First-principles data

We ran PET-MAD-S 1.6 (machine-learned potential) on ScAlN₂ (scandium aluminum nitride) (space group P3m1) and found that its average volume per atom is 12.4 A^3/atom.
We ran r²SCAN on Ac₃InN (actinium indium nitride) (space group Pm-3m) and found that its average volume per atom is 30.8 A^3/atom.
We ran GGA-PBEsol on Al₂GaP₂As (space group I-4m2) and found that its average volume per atom is 21.1 A^3/atom.
When Cu₂ZnO₂ (copper zinc oxide) (space group I-42d) is calculated with r²SCAN, the average volume per atom is 12.2 A^3/atom.
When zinc blende InP (space group F-43m) is calculated with GGA-PBEsol, the average volume per atom is 25.3 A^3/atom. As measured, InP (F-43m) has a volume of 25.27 Å³/atom (diffraction).
We ran r²SCAN on TlSiTe2 (space group I-42m) and found that its average volume per atom is 37.6 A^3/atom.
When rhombohedral FeBiO₃ is calculated with r2SCAN+rVV10, the average volume per atom is 12.2 A^3/atom. Measurements on it find a volume of 12.46 Å³/atom (298 K, diffraction).
We ran r²SCAN on LiCdTaS₄ (lithium cadmium tantalum sulfide) (space group I-4) and found that its average volume per atom is 25.8 A^3/atom.
When HgTh₂N₂ (mercury thorium nitride) (space group I4/mmm) is calculated with GGA-PBE, the average volume per atom is 21.9 A^3/atom.
When Rb₂OsTaO₆ (rubidium osmium tantalum oxide) (space group Imma) is calculated with r2SCAN+rVV10, the average volume per atom is 14.8 A^3/atom.
We ran r2SCAN+rVV10 on Cd₂SiTe₄ (space group I-4) and found that its average volume per atom is 32.3 A^3/atom.
We ran r²SCAN on URe2C2 (space group P-3m1) and found that its average volume per atom is 12.6 A^3/atom.
We ran r²SCAN on the Ca-Mg-Pd compound CaMg₄Pd (space group Cmcm) and found that its average volume per atom is 22.7 A^3/atom.
When NaRh₂O₄ (sodium rhodium oxide) (space group Fd-3m) is calculated with r²SCAN, the average volume per atom is 12.1 A^3/atom. As measured, NaRh2O4 (Pnma) has a volume of 10.51 Å³/atom (diffraction).
When MgO (magnesium oxide) (space group Fm-3m) is calculated with GGA-PBEsol, the average volume per atom is 9.3 A^3/atom. As measured, MgO (Fm-3m) has a volume of 9.34 Å³/atom (296 K, diffraction).
We ran GGA-PBEsol on RbPt₂B (rubidium platinum boride) (space group P4/mmm) and found that its average volume per atom is 23.0 A^3/atom.
We ran GGA-PBEsol on B1 LaSb and found that its average volume per atom is 33.5 A^3/atom. Experiment gives it a volume of 33.93 Å³/atom (diffraction).
When Rb2NaIO5 (space group I4mm) is calculated with GGA-PBE, the average volume per atom is 18.8 A^3/atom.
We ran GGA-PBEsol on K₃Sb (potassium antimonide) (space group P6₃/mmc) and found that its average volume per atom is 41.9 A^3/atom. Measurements on K3Sb (P63/mmc) find a volume of 42.02 Å³/atom (diffraction).
When BaHg2P2 (space group P-3m1) is calculated with r²SCAN, the average volume per atom is 25.9 A^3/atom.
When rock salt AgCl (space group Fm-3m) (pressurized to 2 GPa) is calculated with r²SCAN, the average volume per atom is 20.5 A^3/atom. Measurements on AgCl (Fm-3m) at ambient pressure find a volume of 21.33 Å³/atom (diffraction).
We ran r²SCAN on Y₂BiO₂ (yttrium bismuth oxide) (space group I4/mmm) and found that its average volume per atom is 20.2 A^3/atom.
When CdHfF6 (space group Fm-3m) is calculated with r2SCAN+U, the average volume per atom is 18.8 A^3/atom.
When rock-salt BaTe (space group Fm-3m) (+1% biaxial strain in the (001) plane) is calculated with MACE-MPA-0 (machine-learned potential), the average volume per atom is 45.2 A^3/atom. Experiment gives unstrained BaTe (Fm-3m) a volume of 42.62 Å³/atom (diffraction).
When antifluorite Rb2S (space group Fm-3m) (+1.6% biaxial strain in the (001) plane) is calculated with GGA-PBEsol, the average volume per atom is 38.0 A^3/atom. Experimentally, unstrained Rb2S (Fm-3m) has a volume of 37.31 Å³/atom (diffraction).
When LiYSe₂ (lithium yttrium selenide) (space group R-3m) is calculated with r2SCAN+rVV10, the average volume per atom is 22.8 A^3/atom.
When Si₂GeSn (space group P-4m2) (+2% isotropic strain within the (001) plane) is calculated with GFN1-xTB (tight binding), the average volume per atom is 25.3 A^3/atom.
When vacancy-ordered double perovskite PtCs₂I₆ is calculated with r²SCAN, the average volume per atom is 43.0 A^3/atom. Measurements on it find a volume of 40.73 Å³/atom (diffraction).
When MgAc₂Si₃O₁₀ (space group P-1) is calculated with r²SCAN, the average volume per atom is 12.2 A^3/atom.
When Li₂NaKCl₂I₂ (space group R3m) ((1+1) SL) is calculated with PBE+D3, the average volume per atom is 27.1 A^3/atom.
We ran r2SCAN+rVV10 on RbCsBr₄Cl₂ (space group Pmn2₁) (without spin polarization) and found that its average volume per atom is 34.7 A^3/atom.
We ran Stillinger-Weber (force field) on Zn₂SSe (space group P3m1) (-1% isotropic strain within the (0001) plane) and found that its average volume per atom is 21.2 A^3/atom.